Calculated properties

compound  space group  system  functional  mean atomic volume [Å3/atom]  experiment
YBi2HO4  P4/mmm  -  r2SCAN  16  -
NdSmNi4Si4  P4/mmm  -  r2SCAN  15  -
RbMnSb  P4/nmm  -  PBE  32  volume = 31.60 Å³/atom (diffraction)
Li3Ag9Au4Te8  R3  -  r²SCAN+rVV10  23  -
ArTiH2Se4  Pmn21  -  r²SCAN+D4  22  -
NiFeO(AsO4)  C2/c  -  r²SCAN+U  12  -
MoRhP  P-62m  -  PBE  14  -
UCuAs2  P4/nmm  -  r2SCAN  19  -
TaPdSi  Pnma  -  r2SCAN  15  -
Cs2MnF5  P4/mmm  -  HSE06  22  -
ScVIr2  I4/mmm  -  PBE  16  -
zinc-blende CdS  F-43m  -  HSE06+D3  24  volume = 24.81 Å³/atom (diffraction)
CuFeF5  C2  -  r²SCAN+U  12  -
BaRhAsF  P4/nmm  -  PBE  21  -
Ba3Gd2Lu2O9  R3  -  r2SCAN  17  -
La3RhIr2Sn3  P-62m  -  r2SCAN  23  -
U2Pt2AuSi  Cmcm  -  PBE  19  -
CrVO3  R3c  -  r²SCAN+rVV10  10  -
LiRu2Si2  I4/mmm  -  r2SCAN  16  -
TaMnCo2Sb2  I-42d  -  PBE  17  -
B2 TiRu  Pm-3m  -  PET-OMAD-S (machine-learned potential)  14  volume = 14.42 Å³/atom (diffraction)
NaBiMn2O6  R-3  -  r2SCAN  13  -
Rb2ScGaCl6  I4/m  -  r²SCAN+rVV10  29  -
lithium indium telluride (LiInTe2)  P3m1  +0.75% biaxial strain in the (0001) plane  PBE  35  -